Reported measurements

Researchers measured RbZnH2Se2ClO6 (P2/c, 26 atoms per cell, 293 K, diffraction) and found that its unit cell volume is 413.3 Å³. When NdBr3 (Cmcm, 16 atoms per cell, powder X-ray diffraction) is measured, the unit cell volume is 476.8 Å³. When FeBO3 (rhombohedral calcite structure, R-3c, hexagonal axes, Z = 6, single crystal) is measured, the unit cell volume is 268.6 Å³. When Sc3InB (Pm-3m, Z = 1, diffraction) is measured, the unit cell volume is 94.82 Å³. Researchers measured SnSc3B (antiperovskite, Pm-3m, 5 atoms per cell) and found that its unit cell volume is 95.51 Å³. When Mg2SiPt (P63/mmc, Z = 2, diffraction) is measured, the unit cell volume is 133.9 Å³. When MgGeN2 (Pna21, Z = 4, 293 K, powder XRD) is measured, the unit cell volume is 188.9 Å³. Researchers measured KH (Fm-3m, 8 atoms per cell, powder, 300 K) and found that its unit cell volume is 186.2 Å³.